At the r2SCAN+rVV10 level, rhombohedral GeSn<sub>3</sub>Te<sub>4</sub> (space group R3m) (remark: may be too low, without LO-TO splitting) shows a maximum phonon frequency of 153 1/cm. At the r2SCAN meta-GGA level, cubic InPd (space group P2<sub>1</sub>3) (remark: metallic, and in good metals electrons carry most of the heat) shows a Wiedemann–Franz estimate of κ<sub>e</sub> at T = 300 K of 60 W/m·K, a K/G of 3.42, a v<sub>l</sub> of 4.10 km/s, a transverse sound velocity of 1.88 km/s, a v<sub>m</sub> of 2.12 km/s, a Debye temperature (Θ<sub>D</sub>) of 241 K and a κ<sub>min</sub> of 0.64 W/m·K. According to r2SCAN meta-GGA, orthorhombic CuLuPbS<sub>3</sub> (space group Cmcm) has an energy above the hull (EAH) of 0.0 meV atom⁻¹, an E<sub>coh</sub> of 4.59 eV per atom, a density ρ of 7.15 g/cc and a formation energy E<sub>f</sub> calculated with spin–orbit coupling (SOC) of -1.225 eV per atom. Experimentally, CuLuPbS3 (phase not stated) has a density of 7.124 g/cm³ (orthorhombic, calculated from X-ray cell). According to r2SCAN meta-GGA, cubic PV<sub>3</sub> (space group Pm-3n) has a lowest zone-center optical phonon frequency (negative if imaginary) of 225.8 1/cm. According to HSE06 hybrid DFT, hexagonal diamond Si (space group P6<sub>3</sub>/mmc) (+3% shear strain between [1-100] and [0001]) has a lowest zone-center optical phonon frequency (negative if imaginary) of 107.9 1/cm. According to r2SCAN meta-GGA, monoclinic CaCl<sub>8</sub>CsFe<sub>2</sub> (space group C2/m) has a Curie temp. of 6.0 K, a T<sub>MF</sub> of 10 K and a Curie-Weiss temperature θ<sub>CW</sub> of 10 K. At the HSE06 hybrid DFT level, MgZn3O4 (space group Cm) shows a Δn at 248 nm (HSE06 bands) of 0.022 and a HSE06 refractive index at 248 nm of 1.90. According to r2SCAN meta-GGA, the (100) facet of tetragonal AsTi<sub>3</sub> (space group P4<sub>2</sub>/n) (outermost layer Ti, subsurface As and Ti) has an electron work function of 3.6 eV. According to r2SCAN+rVV10, monoclinic S<sub>5</sub>SeSr<sub>6</sub> (space group C2/m) has a specific heat at constant volume at 298 K of 0.371 kJ/(kg K). According to r2SCAN meta-GGA, triclinic P<sub>5</sub>Re<sub>2</sub> (space group P-1) has an average Bader charge of Re of 0.57 e and an average Bader charge of P of -0.23 e. At the vdW-DF-cx level, CuCNSe (space group R3m) shows a formation energy from the elements of 0.4 eV per atom. At the r2SCAN+rVV10 level, monoclinic At<sub>2</sub>CdO<sub>2</sub>Pb<sub>2</sub> (space group C2/m) shows a valence-band density-of-states effective mass of 1.5 m_0, a valence-band effective DOS at 300 K of 4.6e+19 per cm³ and a valence-band separation E<sub>v1</sub> − E<sub>v2</sub> of 0.12 eV. According to PET-OMATPES (a learned potential that was trained on r2SCAN), at its own relaxed structure and not DFT's, hexagonal Ga<sub>2</sub>Y (space group P6/mmm) has a formation energy from the elements of -0.8 eV per atom. Measurements on it find a formation enthalpy of -204.3 kJ/mol, or -0.7058 eV/atom (powder, high-temperature direct synthesis calorimetry). According to HSE06 hybrid DFT, monoclinic C<sub>12</sub>H<sub>18</sub>N<sub>2</sub>O<sub>2</sub> (space group C2/c) has a calculated smallest valence-to-conduction band separation at the same k-point of 4.25 eV and a calculated fundamental gap including spin–orbit effects of 4.21 eV. At the r2SCAN+DMFT at 600 K with a fixed double counting level, trigonal CuS<sub>2</sub>Ti (space group P3m1) (double counting: fixed, bands: r2scan, kelvin: 600) shows a share of the density of states projected onto magnetic ions at the poorer gap edge in dynamical mean-field theory (0 if there is no gap or a wide band sets it) of 0.00 %. According to r2SCAN+rVV10, amorphous B-doped SiO<sub>2</sub> (19 cation % B) (remark: a learned potential made the glass; the cells have voids) has a P-wave velocity V<sub>P</sub> of 5.49 km/s and a transverse sound velocity of 3.29 km/s. According to r2SCAN shifted to the HSE06 gap, monoclinic Ba<sub>2</sub>MoO<sub>6</sub>Sr (space group P2<sub>1</sub>/c) has a refractive index for 589 nm light polarised parallel to the b-axis of 2.18, a refractive index (589 nm, 20° from c) of 2.19 and a refractive index at 589 nm in a direction 15° from the a axis of 2.20. According to r2SCAN meta-GGA, monoclinic Ir<sub>2</sub>P<sub>2</sub>Sr (space group C2/c) has an elastic stiffness C11 of 195 GPa, an elastic stiffness C12 of 136 GPa, an elastic stiffness C13 of 94.6 GPa, an elastic stiffness C22 of 165 GPa, an elastic stiffness C23 of 141 GPa and an elastic stiffness C33 of 227 GPa. According to r2SCAN+U, rhombohedral Cr<sub>3</sub>GaNa<sub>3</sub>O<sub>8</sub> (space group R-3m) has a m(Cr) of 2.27 μB. According to r2SCAN+rVV10, tetragonal GeLa<sub>5</sub>Te<sub>4</sub> (space group I4/m) has an elastic stiffness C11 of 129 GPa, an elastic stiffness C12 of 33.1 GPa, an elastic stiffness C13 of 14.4 GPa, an elastic stiffness C33 of 155 GPa, an elastic stiffness C44 of 17.7 GPa and an elastic stiffness C66 of 33.9 GPa. At the r2SCAN meta-GGA level, ZrRh (space group Pm-3m) (remark: metallic, and in good metals electrons carry most of the heat) shows a K/G of 8.00, a v<sub>l</sub> of 4.73 km/s, a transverse sound velocity of 1.55 km/s, a v<sub>m</sub> of 1.76 km/s, a Debye temperature (Θ<sub>D</sub>) of 202 K and a κ<sub>min</sub> of 0.64 W/m·K. Experiment gives ZrRh (phase not stated) a Debye temperature of 300 K (calorimetric). According to r2SCAN+U+rVV10, monoclinic AgCl<sub>6</sub>CsFe (space group C2) has a net magnetic moment μ of 0.0 μB per atom. According to r2SCAN with HSE06 band edges, the point defect K<sub>i</sub> in tetragonal H<sub>4</sub>K<sub>2</sub>Mg (space group I4/mmm) has a (+1/0) donor level above the valence band of 4.15 eV and a donor ionization energy (+1/0) of 0.36 eV. At the r2SCAN meta-GGA level, orthorhombic AgEuIn (space group Imm2) shows an In 5s electron count per atom (filled states) of 1.2, an In 5s-band center vs. E<sub>F</sub> (occupied states) of -5.60 eV, an In 5p electron count per atom (filled states) of 2.4 and an In 5p-band center vs. E<sub>F</sub> (occupied states) of -1.82 eV.